{"compound": "MgSc5Ir4", "space_group": "P4/mmm", "method": "optB88-vdW", "remark": "doubtful: it includes the strain energy of another functional's geometry", "enthalpy of formation [eV/atom]": -0.91}
{"compound": "TiTaNb2", "space_group": "F-43m", "method": "r2SCAN", "remark": "metallic, and in good metals electrons carry most of the heat", "B/G": 5.22, "longitudinal sound velocity [km s⁻¹]": 4.48, "transverse sound velocity [km s⁻¹]": 1.75, "mean sound speed [km s⁻¹]": 1.98, "θ_Debye [K]": 226, "minimum lattice thermal conductivity κ_min [W m⁻¹ K⁻¹]": 0.65}
{"compound": "rhombohedral PbNb2O6", "space_group": "R3m", "method": "r2SCAN shifted to the HSE06 gap", "n_o(589 nm)": 2.33, "refractive index for 589 nm light polarised parallel to the c-axis": 2.42, "observed": "refractive index = 2.485 (changbaiite, at 589 nm, in the basal plane), refractive index = 2.476 (changbaiite, at 589 nm, along c)"}
{"compound": "Ba2TlPCl2", "space_group": "P-6m2", "system": "-2.25% axial strain in the [1-100] direction", "method": "rev-vdW-DF2", "lowest ω_opt(Γ) (< 0 if imaginary) [cm^-1]": 24.30}
{"compound": "MoRh2", "space_group": "Cmcm", "system": "in the MoPd2 lattice", "method": "HSE06", "DOS within ~0.2 eV of E_F [states/eV per atom]": 0.658}
{"compound": "ErB2C2", "space_group": "P4/mbm", "system": "free carriers (electrons)", "method": "HSE06", "peak relaxation-time-normalized power factor at room temperature [×10¹⁰ W/(m K² s)]": 1.5, "peak relaxation-time-normalized power factor at 600 K [×10¹⁰ W/(m K² s)]": 5.1, "peak relaxation-time-normalized power factor at 900 K [×10¹⁰ W/(m K² s)]": 8.8}
{"compound": "ZnIn2SnP4 (101)", "space_group": "I-42m", "system": "a half-occupied layer of Zn termination above P, from the bulk band edges", "method": "r2SCAN", "conduction band minimum below the vacuum level [eV]": 4.24}
{"compound": "Sr4Pt2Zn3", "space_group": "C2/m", "method": "r2SCAN", "absorptive part of the interband relative permittivity at 3 eV": 5.0, "absorptive part of the interband relative permittivity at 5 eV": 3.7}
{"compound": "TbBi2O4Cl", "space_group": "P4/mmm", "method": "r2SCAN", "average atomic basin volume of terbium from Bader analysis [Å³]": 13.3, "average atomic basin volume of bismuth from Bader analysis [Å³]": 19.9, "average atomic basin volume of oxygen from Bader analysis [Å³]": 13.2, "average atomic basin volume of chlorine from Bader analysis [Å³]": 28.5}
{"compound": "chalcopyrite BeCN2", "system": "carriers: holes", "method": "full matrix elements in PBEsol, on HSE06's bands", "μ_h from full matrix elements [cm2/V·s]": 980}
{"compound": "C10H8N4O2", "space_group": "P-1", "method": "r2SCAN+rVV10", "n(C 2p) per atom summed over filled states": 2.7, "DOS-weighted average of E − E_VBM over occupied C 2p states [eV]": -5.17, "n(H 1s) per atom summed over filled states": 0.7, "DOS-weighted average of E − E_VBM over occupied H 1s states [eV]": -6.13, "n(O 2p) per atom summed over filled states": 4.4, "DOS-weighted average of E − E_VBM over occupied O 2p states [eV]": -3.34}
{"compound": "BaMg6Sn6", "space_group": "Immm", "method": "r2SCAN", "absorptive part of the interband relative permittivity at 3 eV": 15, "absorptive part of the interband relative permittivity at 5 eV": 3.4}
{"compound": "VMn", "space_group": "Pm-3m", "system": "double counting: fixed, bands: pbesol, kelvin: 600", "method": "PBEsol+DMFT at 600 K with a fixed double counting", "share of the density of states projected onto magnetic ions at the poorer gap edge in dynamical mean-field theory (0 if there is no gap or a wide band sets it) [%]": 0.00}
{"compound": "Cu2HgSnTe4", "space_group": "Aem2", "method": "HSE06", "calculated band gap [eV]": 0.47}
{"compound": "CuBe4CoO6", "space_group": "P-3m1", "system": "temperature: 300, grain: 1000", "method": "r2SCAN+U", "c-axis lattice thermal conductivity at room temperature from the Boltzmann transport equation with r2SCAN+U [W m⁻¹ K⁻¹]": 43.45}
{"compound": "Bi3TaO7", "space_group": "P-1", "system": "interstitial hydrogen atom", "method": "DD-RSH-CAM", "remark": "further charges may be stable", "E(1−/1+) - E_VBM [eV]": 3.27, "E_CBM - E(1−/1+) [eV]": 1.04}
{"compound": "CeHf3O8", "space_group": "P1", "method": "r2SCAN", "dimensionless Fröhlich hole–LO-phonon coupling strength": 3.7}
{"compound": "Y3Ga4Ge2", "space_group": "C2/m", "method": "r2SCAN", "atomic volume [A^3/atom]": 20.8}
{"compound": "TbCr4Al8", "space_group": "I4/mmm", "method": "r2SCAN", "mean local plus induced spin moment per Cr atom [Bohr magnetons]": 2.99}
{"compound": "BaCaBiF7", "space_group": "P21/c", "method": "r2SCAN+rVV10", "density [g cm⁻³]": 5.76, "energy relative to the most stable decomposition products [meV atom⁻¹]": 64, "crystal binding energy relative to isolated atoms [eV/atom]": 4.91}
{"compound": "Tm2YSiO5N", "space_group": "Cmc21", "method": "r2SCAN", "elastic shear modulus [GPa]": 81, "Young's modulus E [GPa]": 208}
{"compound": "WPd5Au4", "space_group": "P4/mmm", "method": "r2SCAN", "L*": 81, "CIELAB a*": 3, "color parameter b*": 4, "colour coordinate C* (CIELAB)": 5}
{"compound": "CH8N4O4Te", "space_group": "P-1", "system": "+1% equibiaxial strain in (100)", "method": "rVV10", "electron effective mass [m_e]": 1.04}
{"compound": "LiNbO2", "space_group": "R3m", "system": "fluorine-on-oxygen substitution, Wyck. 3a, frac. coords. 0 0 0.42, most defect-favoring growth limit", "method": "r2SCAN with HSE06 band edges", "remark": "further charges may be stable", "defect formation energy with E_F halfway between the VBM and CBM [eV]": 2.24}
{"compound": "TlCaMnBr5", "space_group": "C2/c", "method": "r2SCAN + SOC", "MCA constant [MJ/m³]": 0.039, "E_MCA [meV per magnetic atom]": 0.066}
{"compound": "Ag2PdO3 (101)", "space_group": "C2/m", "method": "r2SCAN", "remark": "may be polar", "γ_surf [J m⁻²]": 1.00}
{"compound": "CrN", "space_group": "P63/mmc", "method": "r2SCAN", "B_0 [GPa]": 255, "observed": "CrN (Pnma): bulk modulus = 262 GPa (powder, 295 K, synchrotron XRD in a diamond-anvil cell)"}
{"compound": "Pt2SnO6", "space_group": "C2/m", "method": "HSE06", "magnetic moment [μ_B/atom]": 0.00}
{"compound": "cristobalite-like GeSe2", "space_group": "I-42d", "system": "germanium antisite on the selenium site, growth conditions most conducive to defect formation", "method": "r2SCAN+rVV10 with HSE06 band edges", "remark": "further charges may be stable", "defect formation energy with E_F halfway between the VBM and CBM [eV]": 1.27}
{"compound": "KNa3Pa4O12", "space_group": "Im-3", "method": "r2SCAN", "average atomic basin volume of potassium from Bader analysis [Å³]": 17.2, "average atomic basin volume of sodium from Bader analysis [Å³]": 9.0, "average atomic basin volume of protactinium from Bader analysis [Å³]": 15.8, "average atomic basin volume of oxygen from Bader analysis [Å³]": 16.0}
{"compound": "Rh(111) on Al2O3(0001) (corundum structure)", "method": "r2SCAN+rVV10", "remark": "this method failed a lab check: a work of adhesion's change between two substrates", "separation work [J m⁻²]": 1.35, "metal–substrate work of adhesion W_a (not exceeding 2σ_metal) [J m⁻²]": 1.35, "equilibrium wetting angle θ_eq [°]": 120}
{"compound": "PtI2Br", "space_group": "C2/c", "system": "-1% biaxial strain in the (001) plane", "method": "HSE06", "longest I bond length in the first coordination shell [angstrom]": 3.362}